DFT results

Q: What does PBEsol give for InGaN2 [R3m]?
A: The lowest q = 0 optical phonon frequency ν_opt (minus sign if imaginary) is 102.9 cm⁻¹, the κ_l,avg (300 K) is 70.81 W/(m K), the κ_lat ⊥ c at room temperature is 75.47 W/(m K), the c-axis lattice thermal conductivity at room temperature is 61.48 W/(m K) and the orientation-averaged phonon thermal conductivity at room temperature for isotopically pure material is 74.38 W/(m K).

Q: What does PBEsol give for calcite-type ScBO3 (at p = 1.5 GPa)?
A: The lowest q = 0 optical phonon frequency ν_opt (minus sign if imaginary) is 172.8 cm⁻¹, the κ_l,avg (300 K) is 15.70 W/(m K), the κ_lat ⊥ c at room temperature is 16.25 W/(m K), the c-axis lattice thermal conductivity at room temperature is 14.60 W/(m K) and the orientation-averaged phonon thermal conductivity at room temperature for isotopically pure material is 15.82 W/(m K).
Experimentally, ScBO3 (R-3c) at ambient pressure has a thermal conductivity of 23 W/(m K) (along c, 300 K, absolute steady-state longitudinal heat flow).

Task: estimate the PBEsol result for delafossite CuGaO2 [R-3m].
Answer: lowest q = 0 optical phonon frequency ν_opt (minus sign if imaginary) 130.6 cm⁻¹, κ_l,avg (300 K) 27.67 W/(m K), κ_lat ⊥ c at room temperature 20.85 W/(m K) and orientation-averaged phonon thermal conductivity at room temperature for isotopically pure material 28.17 W/(m K)

Task: estimate the PBEsol result for MgCdS2 [I-42d].
Answer: lowest q = 0 optical phonon frequency ν_opt (minus sign if imaginary) 63.18 cm⁻¹, average high-frequency dielectric constant 5.009, zero-frequency electronic refractive index (directional average) 2.238 and optical anisotropy Δn (n_e − n_o) 0.003

Task: estimate the PBEsol result for wurtzite AlN [P63mc] (at 6 GPa).
Answer: lowest q = 0 optical phonon frequency ν_opt (minus sign if imaginary) 235.2 cm⁻¹, κ_l,avg (300 K) 369.3 W/(m K), κ_lat ⊥ c at room temperature 380.8 W/(m K), c-axis lattice thermal conductivity at room temperature 346.2 W/(m K) and orientation-averaged phonon thermal conductivity at room temperature for isotopically pure material 369.8 W/(m K)
When AlN (P63mc) at ambient pressure is measured, the thermal conductivity is 170 W/(m K) (packaging ceramic). When AlN (hexagonal, P63mc) at ambient pressure is measured, the thermal conductivity is 285 W/(m K). When AlN (wurtzite, P63mc) at ambient pressure is measured, the thermal conductivity is 2.85 W/(cm K) (300 K, highest measured value).

Q: What does PBEsol give for antifluorite Mg2Sn ((001) in-plane biaxial strain of +3%)?
A: The lowest q = 0 optical phonon frequency ν_opt (minus sign if imaginary) is 175.7 cm⁻¹.

Q: What does PBEsol give for GaCuS2 [P3m1]?
A: The lowest q = 0 optical phonon frequency ν_opt (minus sign if imaginary) is 64.17 cm⁻¹.

Q: What does PET-MAD-S 1.6 (machine-learned potential) give for HfVNb2N4 [P-6m2]?
A: The lowest q = 0 optical phonon frequency ν_opt (minus sign if imaginary) is 121.0 cm⁻¹.